| formula | space group | functional | volume [Å³/atom] | lab value |
|---|---|---|---|---|
| Y$_{2}$NS | P6$_{3}$/mmc | PET-OMat-S (machine-learned potential) | 18 | - |
| trigonal yttrium oxyfluoride | - | r2SCAN | 13 | volume = 13.10 Å³/atom (diffraction) |
| BeCd$_{3}$S$_{2}$Se$_{2}$ | R3m | BEEF-vdW | 25 | - |
| HgNbO3 | P41212 | r2SCAN | 15 | - |
| Ag$_{2}$ZnPtO$_{4}$ | P2/c | HSE06 | 13 | - |
| ThMn2Ge2 | I4/mmm | r2SCAN | 19 | - |
| YFe | Cmcm | r2SCAN | 22 | - |
| scheelite lutetium niobate | I4$_{1}$/a | HSE06 | 12 | - |